| Crystal | Space group | Case | Method | Remark | Result | lab value |
|---|---|---|---|---|---|---|
| Y₃PTe₂ | C2/m, monoclinic | - | r2SCAN+rVV10 | - | energy above the ground-state hull 12 meV per atom; cohesive energy of the solid 5.34 eV/atom; density of states at the Fermi level 0.42 per eV per atom; bare Sommerfeld coefficient 5.94 mJ/(mol K²); calculated density 5.71 g cm⁻³; formation energy with SOC -1.734 eV/atom | - |
| V₁₆ScBi₁₅O₆₄ | I4̄m2, tetragonal | - | r2SCAN, harmonic, at constant volume | - | molar heat capacity at constant volume at 298 K (harmonic, r²SCAN) 1843 J/(mol K) | - |
| OsAsSe | P2₁/c, monoclinic | - | r2SCAN, harmonic | - | upper bound over lower bound of the lowest forbidden phonon frequency range (DFT-r2SCAN, 1 if there is none) 1; r2SCAN ZPE 37.5 meV per atom; r²SCAN-calculated S_vib at 298 K 84.3 J/(mol K) | - |
| IrCo₂Sc₆ | Immm, orthorhombic | - | r2SCAN | - | energy above the ground-state hull 56 meV per atom; cohesive energy of the solid 4.91 eV/atom; density of states at the Fermi level 0.74 per eV per atom; bare Sommerfeld coefficient 15.75 mJ/(mol K²); calculated density 5.73 g cm⁻³; formation energy with SOC -0.384 eV/atom | - |
| PtRhMg | Imma, orthorhombic | - | r2SCAN | - | energy above the ground-state hull 155 meV per atom; cohesive energy of the solid 4.73 eV/atom; density of states at the Fermi level 0.48 per eV per atom; bare Sommerfeld coefficient 3.39 mJ/(mol K²); calculated density 10.84 g cm⁻³; formation energy with SOC -0.446 eV/atom | - |
| Sc4MgIn5 | P4/mmm | - | r2SCAN | - | energy above the ground-state hull 51 meV per atom; cohesive energy of the solid 3.44 eV/atom; density of states at the Fermi level 0.60 per eV per atom; bare Sommerfeld coefficient 14.1 mJ/(mol K²); calculated density 5.79 g cm⁻³ | - |
| VPd7 | I4/mmm | - | r2SCAN | - | energy above the ground-state hull 10 meV per atom; cohesive energy of the solid 4.35 eV/atom; density of states at the Fermi level 1.09 per eV per atom; bare Sommerfeld coefficient 20.56 mJ/(mol K²); calculated density 11.24 g cm⁻³ | - |
| Na₂RbTe₂ | P2₁/m, monoclinic | - | r2SCAN+rVV10 | - | energy above the ground-state hull 62 meV per atom; cohesive energy of the solid 2.64 eV/atom; density of states at the Fermi level 0.05 per eV per atom; bare Sommerfeld coefficient 0.65 mJ/(mol K²); calculated density 3.58 g cm⁻³; formation energy with SOC -1.009 eV/atom | - |
| Co₂YSr₃O₈ | Pm, monoclinic | - | r2SCAN+U | - | energy above the ground-state hull 39 meV per atom; density of states at the Fermi level 0.06 per eV per atom; bare Sommerfeld coefficient 1.8 mJ/(mol K²); calculated density 5.66 g cm⁻³ | - |
| CuMnHf₄P₂ | Pm, monoclinic | - | r2SCAN | - | energy above the ground-state hull 61 meV per atom; cohesive energy of the solid 5.71 eV/atom; density of states at the Fermi level 0.39 per eV per atom; bare Sommerfeld coefficient 7.44 mJ/(mol K²); calculated density 11.13 g cm⁻³; formation energy with SOC -0.798 eV/atom | - |
| Pt₈Al₂₁ with Sn substituted for 13 of the 42 Al atoms | - | - | r2SCAN | it fails the test of stability | relative formation volume 1.32 %; Δ_fH -0.5908 eV/atom; reaction energy for formation from competing phases 0.1889 eV/atom | - |
| Ru₃WTi₄ | P4/mmm, tetragonal | - | r2SCAN | - | energy above the ground-state hull 40 meV per atom; cohesive energy of the solid 6.31 eV/atom; density of states at the Fermi level 0.43 per eV per atom; bare Sommerfeld coefficient 8.00 mJ/(mol K²); calculated density 9.52 g cm⁻³; formation energy with SOC -0.608 eV/atom | - |
| IrCoAgF₆ | P3̄1c, trigonal | - | r2SCAN+U | - | 50 K vibrational entropy 33.3 J/(mol K); 100 K vibrational entropy 84.6 J/(mol K); 200 K vibrational entropy 177.3 J/(mol K); 298 K vibrational entropy 248.4 J/(mol K); 600 K vibrational entropy 391.5 J/(mol K); 1000 K vibrational entropy 503.1 J/(mol K) | - |
| La3YNi4 | Pmm2 | - | r2SCAN | - | energy above the ground-state hull 8 meV per atom; cohesive energy of the solid 4.60 eV/atom; density of states at the Fermi level 0.73 per eV per atom; bare Sommerfeld coefficient 13.76 mJ/(mol K²); calculated density 6.98 g cm⁻³ | - |
| delafossite CoPdO₂ | R3̄m, rhombohedral | +1.5% shear strain between [1-100] and [0001] | PBEsol+DMFT | - | electronic specific-heat coefficient γ 1.444 mJ/(mol K²) | unstrained CoPdO2 (R-3m): Sommerfeld coefficient = 1.28 mJ/(mol K²) |
| Zn₆Ru₂Ge | C2/m, monoclinic | - | r2SCAN | - | energy above the ground-state hull 97 meV per atom; cohesive energy of the solid 2.91 eV/atom; density of states at the Fermi level 0.39 per eV per atom; bare Sommerfeld coefficient 8.28 mJ/(mol K²); calculated density 8.90 g cm⁻³ | - |
| tantalum tetratelluride (TaTe4) | P4/mcc, tetragonal | - | PET-OMAD-S (machine-learned potential) | - | entropy at 298.15 K 216.15 J/(mol K) | - |
| Bi₂SnCd | Fm3̄m, cubic | - | r2SCAN+rVV10 | - | energy above the ground-state hull 169 meV per atom; cohesive energy of the solid 2.30 eV/atom; density of states at the Fermi level 0.47 per eV per atom; bare Sommerfeld coefficient 4.48 mJ/(mol K²); calculated density 9.64 g cm⁻³; formation energy with SOC 0.178 eV/atom | - |
| BaRbP | P4̄2₁m, tetragonal | element: Ba | r2SCAN+rVV10, harmonic | - | upper bound over lower bound of the lowest forbidden phonon frequency range (DFT-r2SCAN, 1 if there is none) 1.42; r2SCAN ZPE 18.9 meV per atom; r²SCAN-calculated S_vib at 298 K 144.9 J/(mol K); r2SCAN Ba-projected mean phonon frequency ⟨ω⟩ 79 1/cm; r²SCAN average force constant of barium 64 N/m; one-dimensional root-mean-square displacement of barium at 0 K from r2SCAN 0.0451 Å | - |
| Mn4PAs3 | Pm | +2.4% uniaxial strain along [001] | PBEsol+DMFT | - | electronic specific-heat coefficient γ 74.816 mJ/(mol K²) | - |
| Pt₇Co₂ | Fmmm, orthorhombic | - | PBEsol+DMFT | - | electronic specific-heat coefficient γ 150.93 mJ/(mol K²) | - |
| ordered Zr₀.₂₅Ti₀.₇₅ | Cmcm, orthorhombic | - | PBEsol+DMFT | - | electronic specific-heat coefficient γ 2.861 mJ/(mol K²) | - |
| HgPt₅P | P4/mmm, tetragonal | - | r2SCAN | - | energy above the ground-state hull 0.0 meV per atom; cohesive energy of the solid 4.86 eV/atom; density of states at the Fermi level 0.39 per eV per atom; bare Sommerfeld coefficient 6.44 mJ/(mol K²); calculated density 18 g cm⁻³; formation energy with SOC -0.226 eV/atom | - |
| Au₂YSi₂ | I4/mmm, tetragonal | - | r2SCAN | - | V(300 K) 18.64 Å3/atom; density at 300 K 9.60 g cm⁻³; static bulk modulus B_0 125 GPa; B(0 K) 123 GPa; B(300 K) 118 GPa; C_p(300 K) 120.5 J/(mol K) | - |